## triclinic Ag1 Ce1 I6 [P-1]
r²SCAN+rVV10 results
formation enthalpy: -0.82 eV atom⁻¹

## tetragonal Cr2 Ga1 [I4/mcm]
hybrid DFT (HSE06) results
remark: doubtful: it includes the strain energy of another functional's geometry
formation enthalpy: 1.04 eV atom⁻¹

## HfPd [P4/nmm]
hybrid DFT (HSE06) results
formation enthalpy: -0.73 eV atom⁻¹
lab value: HfPd (Cmcm): formation enthalpy = -134.8 kJ/mol (high-temperature mixing calorimetry at 1400 K)

## orthorhombic O11 Sr4 Ti4 [Amm2]
DFT (r2SCAN) results
formation enthalpy: -3.32 eV atom⁻¹

## olivine-type Cd2GeO4 [Pnma]
r²SCANh results
formation enthalpy: -1.57 eV atom⁻¹

## monoclinic ordered Si<sub>2.5</sub>Ge<sub>0.5</sub>N<sub>4</sub> [Cc]
DFT (LDA) results
remark: doubtful: it includes the strain energy of another functional's geometry
formation enthalpy: -1.32 eV atom⁻¹

## hexagonal ordered Ba<sub>0.5</sub>Sr<sub>0.5</sub>Cu<sub>2</sub>Si [P-6m2]
DFT (r2SCAN) results
formation enthalpy: -0.30 eV atom⁻¹

## tetragonal Bi3 Te1 Y4 [I4/mmm]
DFT (PBEsol) results
formation enthalpy: -1.10 eV atom⁻¹

## tetragonal Fr1 O4 Pu1 [P4/mmm]
DFT (r2SCAN) results
formation enthalpy: -2.37 eV atom⁻¹

## Au4In4SnBi [P3m1], 1 + 1 superlattice
DFT (r2SCAN) results
formation enthalpy: -0.05 eV atom⁻¹

## monoclinic B2 Mo1 Re1 [P2/c], (2,2) superlattice
hybrid DFT (HSE06) results
remark: doubtful: it includes the strain energy of another functional's geometry
formation enthalpy: -0.34 eV atom⁻¹

## In5Ga2As3Bi4 [R3m]
DFT (PBEsol) results
formation enthalpy: 0.00 eV atom⁻¹

## tetragonal Co8 Mg1 [I4/mmm]
DFT (r2SCAN) results
formation enthalpy: 0.07 eV atom⁻¹

## monoclinic Eu1 H6 K1 N3 [P2<sub>1</sub>/c]
DFT (r2SCAN) results
formation enthalpy: -0.55 eV atom⁻¹

## orthorhombic Al1 Pt1 Y2 [Amm2]
AM05 results
remark: doubtful: it includes the strain energy of another functional's geometry
formation enthalpy: -0.78 eV atom⁻¹

## tetragonal Fe2 Mn1 Ni5 Pd4 [P4/mmm]
PET-OMat-S (machine-learned potential) results
formation enthalpy: -0.08 eV atom⁻¹

## hexagonal Al1 Fe3 Zr2 [P6<sub>3</sub>/mmc]
DFT (r2SCAN) results
formation enthalpy: -0.31 eV atom⁻¹

## In4GeSb2Se [I-42m]
PET-MAD-S 1.6+D3(BJ) (machine-learned potential) results
formation enthalpy: -0.23 eV atom⁻¹

## tetragonal Se1 Te2 Zn3 [I-4m2]
hybrid DFT (HSE06) results
formation enthalpy: -0.69 eV atom⁻¹

## hexagonal Ag1 K5 P2 [P6<sub>3</sub>/mmc]
r²SCAN+rVV10 results
formation enthalpy: -0.40 eV atom⁻¹

## hexagonal Fe2 Ga1 [P6<sub>3</sub>/mmc]
DFT (r2SCAN) results
formation enthalpy: -0.03 eV atom⁻¹

## trigonal Ba2 Ca1 Te3 [P-3m1]
N12 results
formation enthalpy: -1.56 eV atom⁻¹

## monoclinic In3 O6 Y1 [P2/c]
DFT (r2SCAN) results
formation enthalpy: -2.33 eV atom⁻¹

## tetragonal As2 Ga1 Nb5 [I4/mcm]
DFT (r2SCAN) results
formation enthalpy: -0.61 eV atom⁻¹